First-principles data

[DFT-r2SCAN] baddeleyite-type hafnium oxide: a-axis length = 5.114 Å, b = 5.182 Å, length of lattice vector c = 5.295 Å [experiment: a = 5.117, b = 5.175, c = 5.291 Å (on the paper's own axes)]
[HSE06+SOC] cubic ZrRh3B (Pm-3m): intrinsic carrier conc. (T = 300 K) = 7e+19 per cm³, intrinsic carrier conc. (T = 600 K) = 7.7e+19 per cm³, intrinsic carrier conc. (T = 900 K) = 9.9e+19 per cm³
[r²SCAN+rVV10] triclinic C20H26N4O6 (P-1): shortest H–N distance = 1.02 Å, shortest H–O distance = 1.03 Å, shortest C–H distance = 1.08 Å, shortest C–O distance = 1.22 Å, shortest C–N distance = 1.33 Å, nearest-neighbour C–C distance = 1.39 Å
[r²SCAN+rVV10] P21/c La2SiO5(10-1) on Pnma Ca2Si(001): interfacial work of separation = 1.09 J m-2, shortest interatomic distance across the interface = 2.27 Å, dipole potential step across the interface = -0.15 eV
[DFT-HSE06] monoclinic Cu2NiF6 (C2/m): optical dielectric constant = 2.52, real part of the refractive index = 1.59, birefringence δ = 0.094, sub-bandgap reflectance = 0.051, electronic polarizability = 8.09 Å³ per formula unit
[DFT-r2SCAN] La2Mg4RhCu (Amm2): La 5d PDOS at EF (states/eV/La atom) = 0.96, La 4f PDOS at EF (states/eV/La atom) = 0.087, Rh 4d PDOS at EF (states/eV/Rh atom) = 0.29, Cu 3d PDOS at EF (states/eV/Cu atom) = 0.048
[r²SCAN+rVV10] rhombohedral Ba3YScS6 (R-3c): square root of the per-axis mean-square displacement (MSD) of Ba at 298 K = 0.095 Å, square root of the per-axis mean-square displacement (MSD) of Y at 298 K = 0.083 Å, square root of the per-axis mean-square displacement (MSD) of Sc at 298 K = 0.084 Å, square root of the per-axis mean-square displacement (MSD) of S at 298 K = 0.095 Å
[DFT-PBEsol] hexagonal Pd2Ge, (0001) plane strained biaxially by -1%: density of states within about 0.2 eV of the Fermi energy = 0.216 states/eV per atom, E_strain = 0.483 meV/atom, mean in-plane stress σ∥ (positive = tensile) = -0.931 GPa
[DFT-r2SCAN] (13-1)-oriented monoclinic Ag2MnCr2Se6 surface (C2/m), outermost layer AgSe3, subsurface MnCr2, from the bulk band edges: conduction band minimum below the vacuum level = 5.16 eV
[WC] HfZr4 (Immm), -2% biaxial strain in the (010) plane: computed energy gap = 0.00 eV
[DFT-r2SCAN] tetragonal LaHf2Ir2 (I4/mmm): plasma frequency = 3.67 eV, r.m.s. Fermi speed = 3.78 ×10⁵ m/s, resistivity–mean free path product (ρλ) = 14.8 ×10⁻¹⁶ Ω m², smallest principal plasma frequency = 3.12 eV, max. plasma freq. = 3.92 eV, product of resistivity and electron mean free path along the most favourable axis = 13.2 ×10⁻¹⁶ Ω m²
[r²SCAN+rVV10] monoclinic Cu2MoO4(SeO3) (P21/c): shortest Se–O distance = 1.71 Å, shortest Mo–O distance = 1.73 Å, shortest Cu–O distance = 1.92 Å
[r²SCAN+rVV10] film of monoclinic Zn3Mo2O9(101) on monoclinic ScTaO4(11-1): interfacial work of separation = 0.923 J m-2, shortest interatomic distance across the interface = 1.97 Å, dipole potential step across the interface = 0.0368 eV
[DFT-PBEsol] Li2SrCrO4 (I-42m) (remark: doubtful): harmonic average of the effective mass of holes over crystal directions = 5.051 mₑ
[DFT-HSE06] a-Hf2Si2N2O5, Cu interstitial, site-averaged (remark: this method failed its lab check in oxides; a learned potential made the glass; the carrier often lies away from the defect): (+2/+3) defect level above the top of the valence band = 0.51 eV, (+2/+3) defect level below the bottom of the conduction band = 3.88 eV, (+1/+3) defect level above the top of the valence band = 0.76 eV, (+1/+3) defect level below the bottom of the conduction band = 3.62 eV
[DFT-HSE06] HfZrTa2Si2, (100)-oriented film, approximately 8 Å thick, with Mo on the outermost Ta sites: net magnetization = 0.18 μ_B/atom